DFT results

Crystal	Space group	Case	Theory	Remark	Result	experiment
CaNi(SO4)2	C2/m	-	r2SCAN+U and HSE06	has imaginary modes	ε<sub>inf</sub> 2.66; RI 1.63; Δn 0.023; R (below E<sub>g</sub>) 0.057; electronic polarizability volume 12.4 Å³ per formula unit; maximum polar LO phonon wavenumber 1284 cm-1	-
strontium orthogermanate (Sr<sub>2</sub>GeO<sub>4</sub>)	P2<sub>1</sub>/c	vanadium at the Ge position	HSE06	-	(0/+) CTL above the VBM 3.55 eV; (0/+) CTL below the CBM 1.98 eV; (-/0) CTL above the VBM 4.54 eV; (-/0) CTL below the CBM 0.99 eV	-
K2LaNb6Cl18	R-3	-	r2SCAN	-	Nb magnetic moment 0.10 μ_B	-
BaCuSn3	I4mm	-	PET-OMat-S (machine-learned potential)	-	Hill shear modulus 16.51 GPa; Hill-averaged Young's modulus 44.33 GPa; elastic constant C<sub>11</sub> 61.27 GPa; elastic constant C<sub>12</sub> 46.11 GPa; elastic constant C<sub>13</sub> 34.69 GPa; elastic constant C<sub>33</sub> 67.95 GPa	-
O<sub>6</sub>Rb<sub>2</sub>TeTi	R3	300 K	r2SCAN	-	κ-weighted median phonon group velocity for transport along the most conductive direction 2.1 km/s; median relaxation time τ of the heat carriers in the direction of maximum thermal conductivity 8.1 ps	-
O<sub>8</sub>PbRb<sub>2</sub>Se<sub>2</sub>	R-3m	-	r2SCAN	-	electron effective mass in the ab plane 0.45 m_e; electron effective mass m<sub>e</sub>* along the c direction 2.9 m_e	-
Ba3ZnB5O10(PO4)	Pmn2_1	-	r2SCAN	-	root-mean-square displacement of barium atoms along a at 298 K 0.087 Å; rms displacement u<sub>rms</sub> of Ba along [010] at T = 298 K 0.098 Å; r.m.s. amplitude of thermal vibration of Ba along the c-axis at T = 298 K 0.096 Å; root-mean-square displacement of zinc atoms along a at 298 K 0.078 Å; rms displacement u<sub>rms</sub> of Zn along [010] at T = 298 K 0.088 Å; r.m.s. amplitude of thermal vibration of Zn along the c-axis at T = 298 K 0.093 Å	-
Im-3m Mo(110) on P-62m NaO(10-10)	-	-	r2SCAN+rVV10 with HSE06 band edges	this method failed a lab check: a barrier's change between two metals on one substrate	E<sub>c</sub> − E<sub>F</sub> at the interface 2.09 eV; E<sub>F</sub> − E<sub>v</sub> at the interface 1.89 eV	-
Al<sub>3</sub>CuNiPdY<sub>3</sub>	P-6	-	r2SCAN	-	enthalpy of formation -0.69 eV/atom	-
Al<sub>4</sub>CeIrSi<sub>2</sub>	P4/mmm	(0 0 1) surface plane	r2SCAN	-	work function Φ 3.31 eV	-
cubic BAs	F-43m	-3% uniaxial strain along [001]	LDA	without LO-TO splitting	highest Γ-point phonon frequency 715 cm-1	unstrained BAs (zinc blende, F-43m): highest zone-centre phonon 698 cm⁻¹ (single crystal, 294 K, Raman spectroscopy)
Cs<sub>4</sub>F<sub>12</sub>Mn<sub>2</sub>Pd	I4<sub>1</sub>/amd	-	r2SCAN+U	-	Mn quadrupolar coupling constant C<sub>Q</sub> (absolute value) 18.5 MHz; Mn NQR frequency ν<sub>NQR</sub> (highest line) 5.29 MHz	-
Rb<sub>2</sub>B<sub>10</sub>O<sub>14</sub>(OH)<sub>4</sub>·H<sub>2</sub>O	P-1	-	r2SCAN	-	effective electron mass at 14° to the a direction 0.53 m_e; m<sub>e</sub>* at 14° from b 0.56 m_e; m<sub>e</sub>* at 5° from the ab-plane normal 0.64 m_e	-
AgCaF<sub>4</sub>Na	Imma	-	r2SCAN shifted to the HSE06 gap	-	refractive index n<sub>a</sub> at 589 nm 1.47; refractive index n<sub>b</sub> at 589 nm 1.47; n (E ∥ c, λ = 589 nm) 1.48	-
Cs<sub>2</sub>NpO<sub>6</sub>	Immm	-	r2SCAN shifted to the HSE06 gap	-	calculated blueshift of the absorption onset from the bandgap 0.01 eV; E<sub>onset</sub> (direct absorption, α = 10/μm) 3.90 eV; direct absorption coefficient at 589 nm 0.00 per μm; limiting efficiency of a 0.5-micrometre-thick solar cell based on the direct absorption spectrum 3.0 %	-
ordered Ge<sub>0.125</sub>Si<sub>0.875</sub>C	Pmm2	-	DD-RSH-CAM with spin-orbit coupling	-	calculated band gap E<sub>g</sub> 2.31 eV	-
Yb2O3	Ia-3	-	r2SCAN	-	occupation n_5d per Yb atom 1.2; ytterbium 5d band centre (filled states only, valence band top at zero) -3.09 eV; occupation n_4f per Yb atom 13.1; ytterbium 4f band centre (filled states only, valence band top at zero) -1.40 eV; occupation n_2p per O atom 4.9; oxygen 2p band centre (filled states only, valence band top at zero) -2.54 eV	-
FeIn<sub>2</sub>O<sub>8</sub>Pu	Cmmm	-	r2SCAN+U	-	energy above hull (E<sub>hull</sub>) 79 meV/atom; ρ 7.20 g cm⁻³; heat of formation with spin-orbit effects included -2.056 eV/atom	-
Mg2SnGeN4	Pmn21	at 600 K	r2SCAN	-	ω at 50% κ<sub>ph</sub> accumulation 71 cm-1; ω at 90% κ<sub>ph</sub> accumulation 221 cm-1	-
FeIn<sub>3</sub>Sc<sub>4</sub>	P4/mmm	-	r2SCAN	-	magnetic moment per atom 0.00 μB/atom	-
Al<sub>2</sub>Pd<sub>5</sub>Si	Pbam	-	r2SCAN	-	L* value 77; a* (CIELAB colour) -1; b* (CIELAB color) 3; metric chroma C*<sub>ab</sub> 4	-
GaK<sub>2</sub>Sn<sub>4</sub>Tl	Cc	-	HSE06	-	calculated band gap E<sub>g</sub> 0.57 eV	-
AsAt<sub>2</sub>Ba<sub>3</sub>	C2/m	-	r2SCAN+rVV10	-	calculated band gap E<sub>g</sub> 0.00 eV	-
AlB2N3	Cmc21	at 12 GPa	r2SCAN	-	calculated band gap E<sub>g</sub> 4.92 eV	-